We ran r2SCAN + SOC on Cs5ClF4 (C2/m) and found that its SOC-induced split-off energy of the valence band is 0.11 eV, its valence-band spin splitting is 0.00 meV, its spin-splitting parameter α of the valence band is 0.00 eV Å, its spin-orbit-induced spin splitting in the conduction band is 0.00 meV and its spin-splitting coefficient α for conduction electrons is 0.00 eV Å.
When the (131) facet of Nb$_{3}$N$_{2}$ (No. 12) is calculated with DFT (r2SCAN), the vacuum work function is 3.3 eV.
We ran DD-RSH-CAM on a Mo antisite on the Nb site in Nb$_{2}$MoO$_{8}$ (No. 1) (1a position with (x, y, z) = (0, 0, 0)) (remark: further charges may be stable) and found that its (0/1+) level relative to the valence band maximum is 3.14 eV and its (0/1+) level's depth below the conduction band minimum is 1.23 eV.
When YSn$_{2}$ (No. 63) is calculated with r2SCAN, for the best-conducting or the mean polarisation (remark: above a zero of ε1 at 2.46 eV that is too damped to count), the lowest plasmon energy ħω_p (highest-conductivity or averaged polarization) is 14.00 eV.
When a Hg-site vacancy in Hg$_{2}$Ge$_{2}$AsP$_{3}$ (No. 5) (in the growth limit that most favours this defect) is calculated with r2SCAN with HSE06 band edges (remark: further charges may be stable), the energy of defect formation with the Fermi level at the gap centre is 1.45 eV.
We ran r2SCAN+U on CaMnTiN$_{3}$ (No. 12) and found that its calculated direct band gap is 1.15 eV.
When the Mössbauer signal from 151Eu nuclei in Eu$_{2}$P$_{3}$O$_{10}$ (No. 8) is calculated with DFT (r2SCAN), the δ(Eu) relative to EuF$_{3}$ is -6.9 mm/s.
We ran hybrid DFT (HSE06) on VMoF$_{6}$ (No. 12) and found that its calculated band gap is 2.3 eV.
When Yb(IO3)3 (P21/c) is calculated with r2SCAN shifted to the HSE06 gap, the refractive index n along [010] at λ = 589 nm is 1.84, the refractive index at 11° from [001] at a wavelength of 589 nm is 1.86 and the n(589 nm) at 36° from the a axis is 1.92.
When hcp Ni is calculated with DFT-PBEsol, the atomic volume is 10 Å³ per atom. In the lab, Ni (Fm-3m) shows a volume of 10.94 Å³/atom (293 K, diffraction).
When PdAuBi2 (P-3m1) is calculated with PBEsol + SOC, the superconducting gap Δ is 0.068 meV, the London penetration length is 44 nm, the SC coherence length (ξ) is 1700 nm, the electronic specific heat coefficient γ including electron-phonon enhancement is 5.6 mJ/(K² mol of formula units), the total DOS at the Fermi level (both spins) is 0.40 per eV per atom and the Drude plasma frequency is 5.4 eV.
We ran DFT (r2SCAN) on CoHf6N4 (Cmcm) and found that its calculated band gap is 0.0 eV.
We ran r2SCAN+U+rVV10 on K2CoBr2Cl4 (C2/m) and found that its number of 3p electrons per chlorine atom in filled states is 5.5 and its centre of gravity of the occupied Cl 3p states with respect to the Fermi energy is -2.08 eV.
When Mg on Zr's site next to interstitial H in monoclinic ZrO2 (P21/c) is calculated with hybrid DFT (HSE06), the pairing energy for Mg$_{\mathrm{Zr}}^{2-}$ + H$_{\mathrm{i}}^{1+}$ → (Mg$_{\mathrm{Zr}}$–H$_{\mathrm{i}}$)$^{1-}$ (positive means attraction) is 0.95 eV and the pairing energy for Mg$_{\mathrm{Zr}}^{2-}$ + H$_{\mathrm{i}}^{1-}$ → (Mg$_{\mathrm{Zr}}$–H$_{\mathrm{i}}$)$^{3-}$ (positive means attraction) is -0.18 eV.
We ran r2SCAN + SOC on hole carriers in B2 TiOs (No. 221) (remark: The undoped crystal's own electrons and holes change the coefficient by 10 μV/K or more up to 10²¹ per cm³ at 300 K, up to 10²¹ at 600 K and up to 10²¹ at 900 K, and the second set's often at heavier doping and lower temperature too. Those values hang on the overlap, and on giving electrons and holes the same relaxation time. HSE06 gives these bands no gap) and found that its thermopower at 600 K for a doping level of 1e+18 cm⁻³ is 6 μV K⁻¹, its thermopower at 600 K for a doping level of 1e+19 cm⁻³ is 6 μV K⁻¹, its thermopower at 600 K for a doping level of 1e+20 cm⁻³ is 6 μV K⁻¹ and its thermopower at 600 K for a doping level of 1e+21 cm⁻³ is 8 μV K⁻¹.
When GeSbSe$_{3}$ (No. 148) (-0.5% strain applied along the [1-100] axis) is calculated with rVV10, the calculated band gap is 0.0 eV.
When CdI2-type VI$_{2}$ is calculated with r2SCAN+U+rVV10, the DOS effective mass m$_{d}$* of the conduction band is 8.8 m₀, the effective density of states for electrons at T = 300 K is 6.5e+20 cm⁻³, the CB1–CB2 separation within the CBM spin channel is 0.00 eV, the hole effective mass m$_{h}$* is 5.3 m₀, the valence-band density-of-states effective mass is 4.6 m₀ and the valence-band effective DOS at 300 K is 2.4e+20 cm⁻³.
We ran r2SCAN+rVV10 on PbZnCl$_{4}$ (No. 141) and found that its normalized first moment of the occupied Cl 3p projected density of states about the VBM is -1.52 eV.
We ran r2SCAN+rVV10 on Ge$_{2}$Te$_{3}$ (No. 148) and found that its interlayer slip barrier per unit area is 5.81 meV Å⁻² and its interlayer slip barrier (harder-to-shear interface if there are two) is 5.81 meV Å⁻².
We ran DFT (r2SCAN) on ZnCr5S8 (I-4m2) (at 600 K) and found that its lattice thermal conductivity along the a axis within a single 100 nm grain is 3.6 W/(m·K), its intragranular κ$_{lat}$ along the b axis (grain size 100 nm) is 3.6 W/(m·K) and its lattice thermal conductivity along the c axis within a single 100 nm grain is 3.2 W/(m·K).
When BeGeP2 (I-42d) is calculated with PBEsol on HSE06 bands + SOC, the mean mobility of electrons over crystal directions at 300 K is 455.1 cm²/(V s), the mobility of electrons within the basal plane at T = 300 K is 547.4 cm²/(V s), the mobility of electrons parallel to the c axis at T = 300 K is 270.6 cm²/(V s), the μ$_{h}$ (300 K, directional average) is 381.8 cm²/(V s), the hole mobility in the ab plane at 300 K is 396.9 cm²/(V s) and the μ$_{h}$ (∥ c, 300 K) is 351.6 cm²/(V s).
We ran DFT (r2SCAN) on YInO3 (P63cm) (at 600 K) and found that its phonon thermal conductivity is 6.0 W/(m·K), its phonon thermal conductivity of the isotopically pure crystal is 6.1 W/(m·K), its phonon thermal conductivity for a grain size of 100 nm is 4.0 W/(m·K), its lattice heat diffusivity is 2.2 mm²/s, its C$_{V}$/V is 2.78 MJ/(m³ K) and its heat-capacity-weighted anharmonic linewidth-to-frequency ratio in percent is 4.0.
We ran r2SCAN+rVV10 on Rb$_{2}$PuS$_{3}$ (No. 12) and found that its magnetization is 0.26 T.
When Zr$_{2}$TiN$_{4}$ (No. 227) is calculated with DFT (r2SCAN), the net magnetic moment μ is 0.0 μB/atom.